Calculated properties

- C13H19N3O5 (#4): r2SCAN+rVV10 nearest neighbours (H–O) 0.98 Å, nearest neighbours (H–N) 1.01 Å, nearest neighbours (C–H) 1.08 Å, nearest neighbours (C–O) 1.23 Å, nearest neighbours (C–N) 1.33 Å, nearest neighbours (C–C) 1.38 Å
- CdZnO2 (P-4m2): r2SCAN field gradient Vzz (O) -1.97 ×10²¹ V/m², field gradient's asymmetry (O) 0.31, quadrupole coupling size (O) 1.22 MHz, highest NQR line (O) 0.360 MHz
- La3Ni2B2N3 (#139): r2SCAN interband ε2 (3 eV) 9.2, interband ε2 (5 eV) 5.4
- Sr5SeS4 (#12), chromium substitutional on strontium, site 4i at 0.2 0 0.8, in the growth that favours it most: r2SCAN+rVV10 with HSE06 band edges formation energy with Fermi level at valence band top (charge +3) 0.40 eV, formation energy with Fermi level at valence band top (charge +2) 0.29 eV, formation energy with Fermi level at valence band top (charge +1) -0.19 eV, formation energy with Fermi level at valence band top (charge 0) 1.38 eV, formation energy with Fermi level at valence band top (charge -1) 3.97 eV
- amorphous Ge–Se (25 at.% Ge and 75 at.% Se): r2SCAN+rVV10 (remark: a learned potential made the glass; its conductivities tend to be high) Cahill-Pohl minimum thermal conductivity at 300 K 0.25 W/(m K), Cahill-Pohl minimum thermal conductivity at high temperature 0.25 W/(m K), longitudinal speed of sound 2.16 km/s, transverse speed of sound 1.17 km/s
- Ir2ZnB2 (#139): HSE06 + spin-orbit coupling undoped carriers of each sign (300 K) 2.6e+20 per cm³, undoped carriers of each sign (600 K) 3.6e+20 per cm³, undoped carriers of each sign (900 K) 5.1e+20 per cm³
- Cs2Zn3S4 (Ibam), electrons: HSE06 + spin-orbit coupling Seebeck coefficient at 900 K (doping 1e+18 per cm³) -555 μV/K, Seebeck coefficient at 900 K (doping 1e+19 per cm³) -360 μV/K, Seebeck coefficient at 900 K (doping 1e+20 per cm³) -188 μV/K
- CuGa3Sb2Te2 (P-4m2): PET-MAD-S 1.6 (machine-learned potential) bulk modulus 49 GPa
- SrNi2Si2N (#139): r2SCAN reflectance (450 nm) 30 %, reflectance (550 nm) 35 %, reflectance (633 nm) 38 %, reflectance (650 nm) 41 %
- Fe2Pd9Cu (P4/mmm): r2SCAN magnetic moment 0.81 μB per atom
- La7Pt3 (#186), (10-11)-oriented surface, Pt termination above 2 La: r2SCAN work function 2.74 eV
- PtSbS (#198): LDA volume 19.2 Å³ per atom
- CuPt-ordered Ga2AsP, phosphorus interstitial: r2SCAN with HSE06 band edges transition level above valence band (+1/0) 0.66 eV, transition level below conduction band (+1/0) 1.19 eV, transition level above valence band (0/-1) 1.02 eV, transition level below conduction band (0/-1) 0.83 eV
- TaNO (#12): r2SCAN lowest optical phonon at the zone centre (negative if imaginary) 71.72 cm⁻¹, mean electronic relative permittivity 6.715, long-wavelength refractive index (mean over directions) 2.591
- BaSn5 (#191): PBEsol + spin-orbit coupling electron phonon coupling lambda 0.83, three lowest branches share of lambda 33 %, superconducting temperature 3.1 K, superconducting temperature anisotropic 3.2 K, superconducting temperature by McMillan's formula 3.3 K, superconducting temperature by Allen and Dynes formula 3.5 K; vs observed: electron–phonon coupling constant = 0.77 (single crystal, by McMillan's formula, McMillan equation with mu* = 0.15), superconducting temperature = 4.4 K (roughly, by magnetisation and heat capacity, on a single crystal)
- RbLi2SbS4 (#121): r2SCAN+rVV10 shifted to the HSE06 gap refractive index at long wavelengths 2.09, electronic permittivity 4.38, refractive index at 589 nm 2.18, birefringence at long wavelengths 0.028, birefringence at 589 nm 0.034, Abbe number 16